DFT results

- P4/nmm SnO(001) on I-42m Cu2ZnGeS4(001): r2SCAN+rVV10 with HSE06 band edges VBO (film − the substrate) 0.23 eV, CBO (film − the substrate) -1.18 eV
- W13Mo3 (Amm2): r2SCAN bulk modulus K 311 GPa
- Si3Sn (P-4m2, #115), ε_[100] = +1.5%, uniaxial: GW (G0W0 from r2SCAN) computed minimum direct band gap 0.887 eV
- Ni10P6Sr (Cmce, #64): r2SCAN computed VBM–CBM gap 0.00 eV
- ramsdellite TiO2 (Pnma): r2SCAN shear modulus 59.8 GPa, E 147 GPa, transverse contraction ratio 0.23, ρ 3.90 g/cm³, bulk modulus B 81.0 GPa, universal anisotropy index A^U 2.2 [lab value: density 3.87 g/cm³ (TiO2-R (ramsdellite)), bulk modulus 309 GPa (quasi-hydrostatic compression in a laser-heated diamond anvil cell); TiO2 (phase not stated): Young's modulus 293 GPa; TiO2 (rutile, P42/mnm): shear modulus 111 GPa, Poisson's ratio 0.28]
- Ca4SiN4 (P21/c), La on Ca's site, site 4e at 0.05 0.08 0.38: HSE06 transition level ε(0/+1) measured from the VBM 2.43 eV, transition level ε(0/+1) measured down from the CBM 0.03 eV
- SSe3Sr4 (Pmmm, #47): TASK (remark: doubtful) me* 0.41 m_0
- CoGaNbRu (F-43m, #216): r2SCAN (remark: metallic, and in good metals electrons carry most of the heat) bulk modulus divided by modulus of rigidity 2.66, speed of sound (longitudinal) 5.82 km/s, transverse sound velocity 2.91 km/s, Debye velocity 3.26 km/s, Debye characteristic temperature 403 K, theoretical minimum κL 1.1 W/(m K)
- Fe2Ir5Ni3 (C2/m, #12): r2SCAN magnitude of the Fe spin magnetic moment with spin-orbit coupling 3.17 μB
- AuMg2 (P-62m, #189): r2SCAN formation energy per atom -0.50 eV atom⁻¹
- Sr7Hf(BO3)6 (R-3), holes: r2SCAN with spin–orbit coupling (remark: The holes are so heavy that they may hop rather than move in bands, which the calculation assumes) maximum S²σ/τ at 300 K 7.9 ×10¹⁰ W/(m K² s), maximum S²σ/τ at 600 K 8.4 ×10¹⁰ W/(m K² s), maximum S²σ/τ at 900 K 8.3 ×10¹⁰ W/(m K² s)
- V6PtGe (Pm-3): r2SCAN magnitude of the V spin magnetic moment with spin-orbit coupling 0.50 μB
- Mg2YZn3 (P4/mmm, #123): HSE06 minimum optical phonon frequency ω_min at the Γ point (imaginary modes negative) 89.66 cm⁻¹
- AgLaSe3Sr (Cmcm, #63): SevenNet-0 (machine-learned potential) minimum optical phonon frequency ω_min at the Γ point (imaginary modes negative) 27.52 cm⁻¹
- ZnSc2O4 (Fd-3m), (111) surface, ending in half a plane of Sc over Zn, from the bulk band edges: r2SCAN E_vac − E_CBM 0.78 eV
- O8RuTlV2 (C2/m, #12): r2SCAN shifted to the HSE06 gap computed excess of the optical onset over the energy gap 0.04 eV, direct absorption onset at α = 10 μm⁻¹ 2.43 eV, direct absorption coefficient at 589 nm 1.7 per μm, photovoltaic efficiency limit of a 0.5 μm film from direct optical transitions 21.7 %